DFT results

compound; space group; theory; result; lab value
CuCl; I41/amd; r²SCAN; "D_calc 3.85 g cm⁻³; cohesive energy Ec 3.13 eV/atom"; "CuCl (F-43m): cohesive energy 143 kcal/mol (four-coordinate structure); CuCl (nantokite, F-43m): density 4.136 g/cm³ (298 K)"
Os2BeB2; Immm; r²SCAN; "D_calc 14.49 g cm⁻³; formation energy with respect to competing phases 236 meV atom⁻¹; cohesive energy Ec 6.54 eV/atom; DOS at EF 0.45 per eV per atom"; -
Pt₃LiNa₂; R3̄m, No. 166; PBE; "D_calc 9.91 g cm⁻³; formation energy with respect to competing phases -27 meV atom⁻¹; cohesive energy Ec 3.81 eV/atom; DOS at EF 0.24 per eV per atom"; -
Sc4Pt7Ga6; Im-3m; PBE; "D_calc 11.42 g cm⁻³; formation energy with respect to competing phases -62 meV atom⁻¹; cohesive energy Ec 5.18 eV/atom; DOS at EF 0.31 per eV per atom"; -
UNpO2F4; Pmc21; r2SCAN+rVV10; "D_calc 10.08 g cm⁻³; formation energy with respect to competing phases 46 meV atom⁻¹; cohesive energy Ec 6.40 eV/atom"; -
Ta5Ge3B; P63/mcm; PBE; "D_calc 13.57 g cm⁻³; formation energy with respect to competing phases -16 meV atom⁻¹; cohesive energy Ec 6.91 eV/atom; DOS at EF 0.46 per eV per atom"; -
ScLaO₃; R3̄c, No. 167; r²SCAN; "D_calc 5.79 g cm⁻³; cohesive energy Ec 7.11 eV/atom"; ScLaO3 (perovskite, Pnma): density 5.786 g/cm³ (from unit-cell volume)
CaCuGa; Pnma; r²SCAN; "D_calc 4.97 g cm⁻³; formation energy with respect to competing phases 0 meV atom⁻¹; cohesive energy Ec 3.32 eV/atom; DOS at EF 0.41 per eV per atom"; -
MgAgAs-type SnAuSc; -; r²SCAN; "D_calc 8.87 g cm⁻³; formation energy with respect to competing phases -167 meV atom⁻¹; cohesive energy Ec 4.42 eV/atom"; -
GaTeI; R3m, No. 160; r²SCAN; "D_calc 4.93 g cm⁻³; formation energy with respect to competing phases 21 meV atom⁻¹; cohesive energy Ec 2.62 eV/atom"; GaTeI (phase not stated): density 4.75 g/cm³
Ru₂LaSi₂; I4/mmm, No. 139; PBE; "D_calc 7.34 g cm⁻³; formation energy with respect to competing phases -148 meV atom⁻¹; cohesive energy Ec 6.24 eV/atom; DOS at EF 0.42 per eV per atom"; -
Fe₃Na₂O₅; P3̄m1, No. 164; r2SCAN+U; "D_calc 4.50 g cm⁻³; formation energy with respect to competing phases 31 meV atom⁻¹; DOS at EF 0.09 per eV per atom"; -
Ir₂OsB₂; I4/mmm, No. 139; r²SCAN; "D_calc 17.68 g cm⁻³; formation energy with respect to competing phases 214 meV atom⁻¹; cohesive energy Ec 6.97 eV/atom; DOS at EF 0.54 per eV per atom"; -
zinc-blende LiCl; -; PBE; "D_calc 1.68 g cm⁻³; formation energy with respect to competing phases -1873 meV atom⁻¹; cohesive energy Ec 3.39 eV/atom"; LiCl (Fm-3m): density 2.068 g/cm³ (single crystal, 295 K), cohesive energy 164.8 kcal/mol
Ni₂BaF₆; Fm3̄m, No. 225; r2SCAN+U; D_calc 4.77 g cm⁻³; -
Heusler ScNi2Sn; Fm-3m; PBEsol; "D_calc 7.920 g cm⁻³; nearest-neighbor distance averaged over all atoms 2.675 Å; lattice constant a 6.177 Å; average distance from the Ni site to its 8 nearest neighbors 2.675 Å"; a = 6.228 Å (diffraction)
LaNiSiH; P4/nmm; r²SCAN; "D_calc 5.84 g cm⁻³; formation energy with respect to competing phases -14 meV atom⁻¹; cohesive energy Ec 4.67 eV/atom; DOS at EF 0.55 per eV per atom"; -
HfCl2; Pnma; r2SCAN+rVV10; "D_calc 6.33 g cm⁻³; formation energy with respect to competing phases 69 meV atom⁻¹; cohesive energy Ec 4.92 eV/atom"; -
VZnTlO₄; P6₃, No. 173; r²SCAN; "D_calc 5.36 g cm⁻³; formation energy with respect to competing phases 5 meV atom⁻¹; cohesive energy Ec 4.80 eV/atom"; -
Fe₄HfSc; F4̄3m, No. 216; r²SCAN; "D_calc 8.54 g cm⁻³; formation energy with respect to competing phases -4 meV atom⁻¹; cohesive energy Ec 5.06 eV/atom; DOS at EF 0.35 per eV per atom"; -
BeEu₂Si₃; P6/mmm, No. 191; r²SCAN; "D_calc 5.46 g cm⁻³; cohesive energy Ec 4.27 eV/atom; DOS at EF 0.52 per eV per atom"; -
BaFeI4; I-42m; r²SCAN; "D_calc 4.45 g cm⁻³; formation energy with respect to competing phases 49 meV atom⁻¹; cohesive energy Ec 3.14 eV/atom"; -
RuCrMn₂O₆; R3, No. 146; r2SCAN+U; "D_calc 5.58 g cm⁻³; formation energy with respect to competing phases 43 meV atom⁻¹"; -
NbCl₄; C2/m, No. 12; r2SCAN+D4; "D_calc 3.11 g cm⁻³; formation energy with respect to competing phases -15 meV atom⁻¹"; density 3.23 g/cm³
ordered Sc₀.₅Ga₀.₅N; R3̄m, No. 166; PBEsol; "D_calc 5.765 g cm⁻³; nearest-neighbor distance averaged over all atoms 2.162 Å; lattice constant a 3.106 Å; c lattice constant 14.76 Å; average distance from the Ga site to its 6 nearest neighbors 2.150 Å"; -
Heusler PbPd₂Tm; -; PBE; "D_calc 12.17 g cm⁻³; formation energy with respect to competing phases 24 meV atom⁻¹; DOS at EF 0.47 per eV per atom"; -
VNb₂N₃; P6̄m2, No. 187; r²SCAN; "D_calc 7.62 g cm⁻³; formation energy with respect to competing phases 65 meV atom⁻¹; cohesive energy Ec 6.60 eV/atom; DOS at EF 0.10 per eV per atom"; -
CdBaSbF; P4/nmm, No. 129; r2SCAN+rVV10; "D_calc 6.36 g cm⁻³; formation energy with respect to competing phases -37 meV atom⁻¹; cohesive energy Ec 3.86 eV/atom"; -
In₈SrNa; P4/mmm, No. 123; r²SCAN; "D_calc 5.91 g cm⁻³; formation energy with respect to competing phases -2 meV atom⁻¹; cohesive energy Ec 2.49 eV/atom; DOS at EF 0.28 per eV per atom"; -
InKI₄; I4₁/amd, No. 141; r²SCAN; "D_calc 3.47 g cm⁻³; formation energy with respect to competing phases 34 meV atom⁻¹; cohesive energy Ec 2.38 eV/atom"; -
SnBa₃S₄; Pm3̄m, No. 221; r2SCAN+rVV10; "D_calc 4.45 g cm⁻³; formation energy with respect to competing phases 85 meV atom⁻¹; cohesive energy Ec 4.71 eV/atom"; -
LaGeBO₅; P3₁, No. 144; r²SCAN; "D_calc 5.15 g cm⁻³; cohesive energy Ec 6.30 eV/atom"; -